Q: What does r2SCAN give for N1 Pb3 Zr5 (P63/mcm)?
A: The atomic volume is 20.6 A^3/atom.

Task: estimate the r2SCAN+rVV10 result for BaSnGeH (P4/nmm).
Answer: atomic volume 23.9 A^3/atom

Q: What does PBE give for Al1 As3 Ga1 In1 (Imm2)?
A: The atomic volume is 25.5 A^3/atom.

Task: estimate the r2SCAN result for O6 Tc1 V1 (P1).
Answer: atomic volume 13.2 A^3/atom

Q: What does r2SCAN+rVV10 give for Cl6 Cs3 Lu1 (I4/m)?
A: The atomic volume is 36.5 A^3/atom.

Q: What does PBEsol give for Al1 B1 Be1 (F-43m)?
A: The atomic volume is 10.1 A^3/atom.

Task: estimate the r2SCAN result for CsBH4 (F-43m).
Answer: atomic volume 16.4 A^3/atom

Task: estimate the optB86b-vdW result for RuAg (R-3m).
Answer: atomic volume 15.2 A^3/atom

Q: What does PET-OMat-S (machine-learned potential) give for rock-salt strontium monoselenide (at 8 GPa)?
A: The atomic volume is 27.1 A^3/atom.
As measured, SrSe (Fm-3m) at ambient pressure has a volume of 30.23 Å³/atom (diffraction).

Task: estimate the LDA result for Pt2Si (diplatinum silicide) (I4/mmm) ((001) in-plane biaxial strain of +0.5%).
Answer: atomic volume 15.2 A^3/atom
Experiment gives unstrained Pt2Si (I4/mmm) a volume of 15.49 Å³/atom (diffraction).

Q: What does PBEsol give for TaAl3 (P4/mmm)?
A: The atomic volume is 16.4 A^3/atom.
Experimentally, TaAl3 (I4/mmm) has a volume of 15.75 Å³/atom (293 K, diffraction).

Q: What does rev-vdW-DF2 give for fluorite-type PtAl2 (Fm-3m)?
A: The atomic volume is 17.3 A^3/atom.
In the lab, it shows a volume of 17.20 Å³/atom (diffraction).

Task: estimate the r2SCAN result for Pt3Ga (P63/mmc).
Answer: atomic volume 15.0 A^3/atom
As measured, Pt3Ga (P4/mbm) has a volume of 14.76 Å³/atom (diffraction).

Q: What does r2SCAN give for Ge1 Ir2 La1 Si1 (I4mm)?
A: The atomic volume is 18.2 A^3/atom.

Task: estimate the LDA result for Ba2 Hf1 O4 (I4/mmm).
Answer: atomic volume 16.1 A^3/atom

Task: estimate the r2SCAN result for westerveldite (iron monoarsenide).
Answer: atomic volume 14.0 A^3/atom
As measured, it has a volume of 13.81 Å³/atom (diffraction).